Simulation summary

tetragonal CdIn2GeN4 (space group I-42m), Si(In) center by a hydrogen-like model (on r²SCAN+rVV10's band mass) (remark: a hydrogen-like estimate) -> donor ionization energy ΔE_D from the conduction band edge 0.01 eV, ionisation energy of the defect's deepest level with respect to the closer band edge 0.01 eV
orthorhombic BaSrMgSbAs (space group Cmc21) by r²SCAN+rVV10 and r²SCAN (remark: signs depend on the cell's orientation) -> piezoelectric constant d15 1.4 pC/N, piezoelectric constant d24 -28.1 pC/N, piezoelectric constant d31 3.2 pC/N, piezoelectric constant d32 -6.5 pC/N, piezoelectric constant d33 2.5 pC/N
triclinic CdC2O4·3H2O (space group P-1) by r²SCAN+rVV10 -> convex hull distance ΔE_hull 37 meV per atom, atomisation energy per atom 4.35 eV per atom, mass density 2.83 g/cm^3
monoclinic ZnPbHg4S2Se4 (space group Cm) by PET-OMat-S (machine-learned potential) (remark: without LO-TO splitting) -> highest phonon wavenumber at q = 0 (without LO–TO splitting) 271 cm^-1
rhombohedral TaWMoP3 (space group R3) by hybrid DFT (HSE06) -> density of states within about 0.4 eV of the Fermi energy 0.380 states/eV per atom
monoclinic BiMnWO6 (space group Cc) by r²SCAN+U -> vibrational Helmholtz free energy at 50 K 63 meV per atom, vibrational Helmholtz free energy at 100 K 61 meV per atom, vibrational Helmholtz free energy at 200 K 50 meV per atom, vibrational Helmholtz free energy at 298 K 31 meV per atom, vibrational Helmholtz free energy at 600 K -64 meV per atom, vibrational Helmholtz free energy at 1000 K -244 meV per atom
monoclinic Ge3ZnO4 (space group Pm) by r²SCAN+rVV10 -> E_form -1.24 eV per atom
tetragonal Ca2MgCu3Ga4 (space group P-4m2) by DFT (r2SCAN) -> shear modulus 29.6 GPa, Young modulus 77.7 GPa, Poisson ratio 0.31, mass density 5.17 g/cm^3, bulk modulus 68.9 GPa, universal anisotropy 0.52
trigonal TlGeAsO6 (space group P312) by DFT (r2SCAN) -> mean Bader basin volume V_Bader of Tl 15.3 Å^3, mean Bader basin volume V_Bader of Ge 6.0 Å^3, mean Bader basin volume V_Bader of As 5.8 Å^3, mean Bader basin volume V_Bader of O 12.1 Å^3
monoclinic zirconia (space group P21/c), Nb(Zr)-H(i) pair by hybrid DFT (HSE06) -> (+/2+) level relative to the valence band maximum 3.59 eV, (+/2+) level's depth below the conduction band minimum 1.61 eV, (0/+) level relative to the valence band maximum 3.63 eV, (0/+) level's depth below the conduction band minimum 1.58 eV, (−/0) level relative to the valence band maximum 4.20 eV, (−/0) level's depth below the conduction band minimum 1.01 eV
orthorhombic SrCu5Al7 (space group Imm2), (110) slab by DFT (r2SCAN) -> surface energy per unit area 1.29 J m⁻²
monoclinic NbNi4P16 (space group C2/c), (001) slab, P-terminated, with P and NiP beneath by DFT (r2SCAN) -> outward displacement of the outermost P atoms relative to the slab centre -0.12 angstrom
orthorhombic CoB (cobalt monoboride) (space group Cmcm), (101) slab, no spin by DFT (r2SCAN) -> work function φ 5.31 eV
Nb6IrAu (space group Pm-3) by DFT (r2SCAN) -> niobium 4d density of states at the Fermi energy per eV per niobium atom 0.88, iridium 5d density of states at the Fermi energy per eV per iridium atom 0.37, gold 5d density of states at the Fermi energy per eV per gold atom 0.26
tetragonal YNiGe3 (space group I4mm) by DFT (r2SCAN) -> principal EFG component V_zz at the Y site -0.79 ×10²¹ V/m², Y-site field-gradient asymmetry parameter 0.00, principal EFG component V_zz at the Ni site -1.59 ×10²¹ V/m², Ni-site field-gradient asymmetry parameter 0.00, Ni quadrupolar coupling constant C_Q (absolute value) 6.22 MHz, highest Ni NQR frequency 3.11 MHz
Hf2Ni2Ga (space group Cmmm) by DFT (r2SCAN) -> lightness (L*) 76, CIELAB red-green coordinate a* 3, CIELAB yellow-blue coordinate b* 3, CIELAB chroma C* 4
triclinic C32H20B2F20P2 (space group P-1) by r²SCAN+rVV10 -> ⟨q_Bader⟩(C) 0.25 e, ⟨q_Bader⟩(H) 0.04 e, ⟨q_Bader⟩(B) 1.43 e, ⟨q_Bader⟩(P) 0.87 e, ⟨q_Bader⟩(F) -0.67 e
monoclinic TlHgBr5 (space group C2/c) by r²SCAN+rVV10 -> volume 34.5 Å^3/atom
lithiophosphate-type Li3PO4 (110)–Mo (110) interface by r²SCAN+rVV10 (remark: this method failed a lab check: a work of adhesion's change between two substrates) -> W_sep 0.58 J m⁻², work of adhesion W_ad (at most 2γ_metal) 0.58 J m⁻², contact angle (CA) 146 °
Ca2PtO4 (space group Cmmm) by DFT (r2SCAN) -> avg. on-site spring constant k of Ca 147 N/m, avg. on-site spring constant k of Pt 596 N/m, avg. on-site spring constant k of O 194 N/m
tetragonal MgIn2Te4 (magnesium indium telluride) (space group P-42m) by r²SCAN+rVV10 and r²SCAN -> frequency of the most intense Raman mode 104 cm^-1, area fraction of the most intense Raman line in per cent 44, Raman scattering efficiency S of the strongest mode 9200 ×10⁻⁹ per cm per sr, spectrally integrated Raman efficiency (all bands) 21000 ×10⁻⁹ per cm per sr, average electronic dielectric constant 7.68
tetragonal LaCu2In2 (space group I4/mmm) by DFT (r2SCAN) -> λ_dip (reflectance) 410 nm, reflectivity at the bottom of the spectral dip 41 %
cubic YNi2 (space group Fd-3m) by DFT (r2SCAN) (remark: metallic, and in good metals electrons carry most of the heat) -> bulk modulus divided by modulus of rigidity 2.55, longitudinal acoustic velocity 5.09 km/s, shear wave velocity 2.58 km/s, v_m 2.90 km/s, Debye temperature 349 K, minimal lattice thermal conductivity (k_min) 0.94 W/mK; vs expt.: YNi2 (F-43m): Debye temperature = 295 K (polycrystal, calorimetric, Cp/T against T² below 4 K)
tetragonal Mg2RuO4 (space group P4122) by DFT (r2SCAN) -> magnetic moment 0.00 μB per atom
cubic USi3 (uranium trisilicide) (space group Pm-3m) by BEEF-vdW -> volume 16.3 Å^3/atom; vs expt.: volume = 16.36 Å³/atom (diffraction)
defect chalcopyrite zinc thiogallate, (100) slab by r²SCAN+rVV10 -> surface ionisation energy 6.52 eV
HgIn4Sb4S (space group R3m) by DFT-PBEsol (remark: without LO-TO splitting) -> highest phonon wavenumber at q = 0 (without LO–TO splitting) 292 cm^-1
rhombohedral Sc2Zr5O13 (space group R3) by DFT (r2SCAN) -> rms thermal displacement of Sc atoms parallel to c at 298 K 0.097 angstrom, rms vibrational amplitude of scandium in a direction perpendicular to c at 298 K 0.066 angstrom, rms thermal displacement of Zr atoms parallel to c at 298 K 0.060 angstrom, rms vibrational amplitude of zirconium in a direction perpendicular to c at 298 K 0.060 angstrom, rms thermal displacement of O atoms parallel to c at 298 K 0.077 angstrom, rms vibrational amplitude of oxygen in a direction perpendicular to c at 298 K 0.078 angstrom
trigonal In3Ge2 (space group P-3m1) by DFT (r2SCAN) -> mass density 6.27 g/cm^3, atomisation energy per atom 2.98 eV per atom, total DOS at the Fermi energy 0.26 per eV per atom
orthorhombic Ca3LaSe4 (space group Cmmm) by r²SCAN+rVV10 -> plasma energy 3.22 eV, root-mean-square Fermi velocity 6.37 ×10⁵ m/s, figure of merit ρ_0λ 30.5 ×10⁻¹⁶ Ω m², min. plasma freq. 2.97 eV, maximum plasma frequency 3.42 eV, resistivity–mean free path product along the best axis 27.7 ×10⁻¹⁶ Ω m²
orthorhombic Y2Au2Al (space group Cmmm) by DFT-PBEsol (remark: without LO-TO splitting) -> highest phonon wavenumber at q = 0 (without LO–TO splitting) 292 cm^-1
monoclinic Zr4Co2Ga5 (space group P2/m) by DFT (r2SCAN) -> magnetic moment 0.00 μB per atom